DFT results

We ran DFT-HSE06 on Pb5Sn2S7 (space group Immm) (on the lattice of Pb5Sn2Se7) and found that its computed direct band gap is 0.788 eV.
When a (10-10) film of Hf2Ni4ZnGa (about 10 Å thick, with Co for the outermost Ni) is calculated with DFT-PBEsol, the spin polarisation of the electronic states near the Fermi level is -21.29 % and the largest local magnetic moment (spin contribution) is 0.700 Bohr magnetons.
We ran r2SCAN+rVV10 on LaInPo₂ (space group Amm2) and found that its E_form is -1.10 eV per atom.
We ran DFT-r2SCAN on Sc₂RuAuC (space group P4/mmm) and found that its average volume per atom is 16.0 Å^3/atom.
We ran r2SCAN+rVV10 on Na₃Bi₂CrSe₆ (space group C2/m) and found that its E_hull is 37 meV per atom, its E_coh per atom is 3.27 eV per atom, its crystal density is 5.72 g/cm3 and its heat of formation with spin-orbit effects included is -0.852 eV per atom.
We ran PBE0 on La2Zr2O7 (space group Fd-3m) and found that its computed band gap is 6.40 eV.
When V2O3 (space group C2/c) is calculated with GW (G₀W₀@HSE06), the computed band gap is 2.25 eV. In experiments on it, the band gap is 0.6 eV (at an unstated temperature).
We ran r2SCAN+U on ScVO₃ (space group Pnma) and found that its Pugh's ductility index (B/G) is 2.46, its longitudinal elastic wave velocity (vl) is 8.21 km/s, its vt is 4.22 km/s, its mean sound speed is 4.72 km/s, its Debye temperature is 646 K and its κph,min is 2.0 W/m·K.
When Na₂PtC₂ (space group P3̄m1) (T/K = 300) is calculated with DFT-r2SCAN, the median group velocity of heat-carrying phonons along the direction of highest thermal conductivity is 6.8 km/s and the median lifetime of phonons carrying heat along the best-conducting direction is 5.4 ps.
When TaNb₁₄Au (space group P4/mmm) is calculated with DFT-r2SCAN, the free-carrier plasma energy without interband screening is 6.20 eV, the energy of the lowest plasmon mode is 12.20 eV, the Q_LSP (−ε′/ε″) at 633 nm is 0.43, the solar absorptance of an opaque sample is 31 %, the fraction of daylight transmitted by a 10-nm-thick film is 19 % and the hyperbolic bandwidth is 0.00 eV.
We ran DFT-r2SCAN on Zn₂OSe (space group I4̄2d) and found that its root-mean-square displacement of Zn along one axis at 298 K is 0.098 Å, its root-mean-square displacement of O along one axis at 298 K is 0.086 Å and its root-mean-square displacement of Se along one axis at 298 K is 0.089 Å.
We ran DFT-r2SCAN on Ca₃Pd₈Cu (space group R3m) and found that its average volume per atom is 18.1 Å^3/atom.
We ran r2SCAN+rVV10 on tetragonal CsAuI₃ perovskite (space group I4/mmm) and found that its bulk modulus is 16 GPa.
When Na on an InAlAs₂(110) substrate is calculated with DFT-r2SCAN, the interface energy per unit area is -0.75 J/m2.
We ran DFT-r2SCAN on Ba(ClO₄)₂·3H₂O (space group P6₃/m) and found that its phonon cutoff frequency is 3774 cm-1, its mean phonon frequency is 813 cm-1, its Debye temperature from the first moment of the phonon density of states is 1559 K, its maximum phonon gap is 2037 cm-1, its E_ZPE is 151.1 meV per atom and its gravimetric heat capacity at constant volume (298 K) is 0.769 kJ/(kg K).
When the Sn_In defect in Sr₂InTaO₆ (space group C2/m) (in the growth limit that most favours this defect) is calculated with r2SCAN with HSE06 band edges, the defect formation energy at the valence band maximum (q = +1) is -3.51 eV.
When Ce₂O₂IBr (space group P4mm) is calculated with r2SCAN+U, the number of electrons in occupied 5p states per I atom is 5.3, the occupied I 5p band centre relative to the VBM is -2.97 eV, the number of electrons in occupied 4p states per Br atom is 5.4 and the occupied Br 4p band centre relative to the VBM is -3.63 eV.
We ran r2SCAN+U on Sr₂BiFeO₆ (space group P2₁/c) and found that its shear modulus G is 72 GPa and its Young's modulus E is 185 GPa.
When Ba₂CrNbO₆ (space group P6₃/mmc) is calculated with DFT-r2SCAN, the bulk modulus is 149 GPa.
When C₈H₈CdN₄S₂ (space group C2/c) is calculated with r2SCAN+rVV10, the shortest N–H distance is 1.02 Å, the shortest C–H distance is 1.08 Å, the shortest C–N distance is 1.17 Å, the nearest-neighbour spacing d(C–C) is 1.39 Å, the shortest C–S distance is 1.63 Å and the shortest Cd–N distance is 2.29 Å.
We ran DFT-HSE06 on the chalcopyrite GaAlN₂(101) surface (half a plane of N termination above Ga, from the bulk band edges) and found that its surface ionization energy is 7.32 eV.
When Na₂Ti₃Cl₈ (space group C2/m) (T/K = 300) is calculated with r2SCAN+U, the phonon frequency at 50% of cumulative κ_lat (grain size 100 nm) is 49 cm-1 and the phonon frequency at 90% of cumulative κ_lat (grain size 100 nm) is 134 cm-1.
When ZnN₆ (space group C2) is calculated with LAK, the computed band gap is 4.10 eV.
We ran DFT-r2SCAN on LaAgAl (space group Imm2) and found that its imaginary part of the dielectric constant due to interband transitions at 3 eV is 8.9 and its imaginary part of the dielectric constant due to interband transitions at 5 eV is 6.7.